tetragonal sodium thiophosphate | r2SCAN+rVV10 | lowest zone-center optical phonon frequency: 32 cm⁻¹ | highest zone-centre phonon wavenumber with the longitudinal-optical (LO) correction: 563 cm⁻¹ | mean wavenumber of the polar vibrational modes: 112 cm⁻¹
LaYGeBr2 in R3m | r²SCAN | total magnetic moment per atom: 0.00 μB per atom
manganese(II) bromide in R3m, rhombohedral | r2SCAN+U | density: 4.19 g/cm^3 | E_compound − E_competing phases: 69 meV per atom [experiment: MnBr2 (hexagonal, P-3m1): density 4.38 g/cm³]
AgCu₂Al in P-6m2, hexagonal, at the lattice parameters of AgCu₂Sn | r²SCAN (remark: doubtful) | average v_F: 9.686 10⁵ m/s
scandium vanadate in P2/c, monoclinic | HSE06 | computed band-gap energy: 3.39 eV [experiment: ScVO4 (I41/amd): optical gap 3.49 eV (77 K, lowest band of the luminescence excitation spectrum)]
stannous sulfate in Pnma, orthorhombic | HSE06 | computed lowest direct bandgap: 5.42 eV
In₂SeS in R3m, rhombohedral, atomically thin sheet, layer count 3 | BLYP+D3(BJ) | energy of cleavage: 0.58 J/m2
AlB2-type niobium diboride in P6/mmm, hexagonal, uniaxial strain ε = -1% along [0001] | PBEsol | volume: 9.1 Å3/atom
α-beryllium sulfate | PBEsol | length of lattice vector a: 4.520 angstrom | lattice constant c: 6.929 angstrom | density: 2.465 g/cm^3 | mean nearest-neighbor separation: 1.505 angstrom [experiment: a = 4.49, c = 6.9 Å (diffraction), density 2.44 g/cm³ (α, tetragonal)]
thorium nitride bromide in P4/nmm, tetragonal | r2SCAN+rVV10, averaged at 300 K | avg. m_h*: 1.17 m_0
tetragonal zirconium trialuminide, (100) slab, slab thickness = 8.0 Å | PBEsol | electron work function: 4.31 eV [experiment: ZrAl3 (phase not stated): work function 3.31 eV (1400 K, approximate)]
Li4Ni3Zn3 in R3m | r²SCAN | total magnetic moment per atom: 0.00 μB per atom
InTeI in Pmn2₁, orthorhombic | r2SCAN+rVV10 | electron band mass: 0.27 m_0
SiPN₃ in Cc, monoclinic, compare: mixture | PBE | volume per atom (PBE): 11.52 Å3/atom | GGA-PBE formation energy E_form: -0.620 eV atom⁻¹
Li₄Br₃Cl in R-3m, rhombohedral | r2SCANh | volume: 19.6 Å3/atom
L12 VRh₃ | r²SCAN | formation enthalpy: -0.41 eV atom⁻¹
GeSiO₄ in I-4, tetragonal, -2% (001) biaxial strain | optB88-vdW (remark: doubtful: it includes the strain energy of another functional's geometry) | E_strained − E_unstrained: -0.059 meV per atom
lithium bromide in Fm-3m, cubic, at the lattice parameters of LiCl | PBEsol | computed band-gap energy: 5.53 eV [experiment: unstrained LiBr (rock salt, Fm-3m): band gap 7.6 eV (mostly low-temperature values)]
MoVC₂ in P-3m1, trigonal | revPBE | formation enthalpy: -0.13 eV atom⁻¹
rutile-type ruthenium dioxide | LDA | formation enthalpy: -1.51 eV atom⁻¹ [experiment: formation enthalpy -305 kJ/mol (tetragonal, 298 K)]
NiFeV₂O₈ in P1, triclinic | r2SCAN+U | total magnetic moment per atom: 0.00 μB per atom
LiGaB₂O₅ in Pna2₁, orthorhombic | r²SCAN | density: 3.07 g/cm^3 | E_compound − E_competing phases: 44 meV per atom | cohesive energy per atom: 5.86 eV atom⁻¹
AlGaAs₂ in Cm, monoclinic | PBEsol | length of lattice vector a: 17.45 angstrom | lattice constant b: 4.015 angstrom | lattice constant c: 8.030 angstrom | density: 4.486 g/cm^3 | mean nearest-neighbor separation: 2.454 angstrom | conventional unit cell angle β: 103.3 degrees
WBO₄ in I4₁/amd, tetragonal | r²SCAN | density: 8.09 g/cm^3 | E_compound − E_competing phases: 104 meV per atom | cohesive energy per atom: 6.52 eV atom⁻¹
TiLi₂Al in Fm-3m, cubic | PBEsol | volume: 14.5 Å3/atom
D022 vanadium trialuminide, +1% (001) biaxial strain | PBE (remark: doubtful) | near-Fermi-level density of states (DOS, window half-width ≈ 0.2 eV): 0.210 states/eV per atom
thallium hexafluoroarsenate in R-3, rhombohedral, gap: HSE06, wavelength: 589, thickness: 500 | r2SCAN with independent particles and HSE06's gap, where absorption reaches 1 per μm (remark: by direct transitions alone, 0.12 eV above the indirect gap) | threshold energy hν for an absorption coefficient of 1 per micron: 6.37 eV
PaBeGe in P4/nmm, tetragonal | r²SCAN | formation enthalpy: -0.20 eV atom⁻¹
InCu₂Sb in P-6m2, hexagonal | r²SCAN | softest optical mode frequency at q = 0 (negative if unstable): 105.7 cm⁻¹ | basal-plane resistivity due to electron-phonon scattering at 300 K: 6.981 uOhm cm | ρ_ph(300 K) along c: 10.98 uOhm cm | electron-phonon coupling constant λ: 0.320 | electron mean free path λ (300 K): 15.77 nm
GdOs₂Si₂ in I4/mmm, tetragonal | r²SCAN | density: 11.70 g/cm^3 | cohesive energy per atom: 6.68 eV atom⁻¹ | density of states at the Fermi level: 0.54 per eV per atom
1T-hafnium diselenide in P-3m1, trigonal | r2SCAN+D4 | computed lowest direct bandgap: 1.79 eV [experiment: smallest direct gap 2.02 eV (1T, reflectivity)]
CeYSc₂O₆ in P2₁/m, monoclinic | r2SCAN+U | formation enthalpy: -3.91 eV atom⁻¹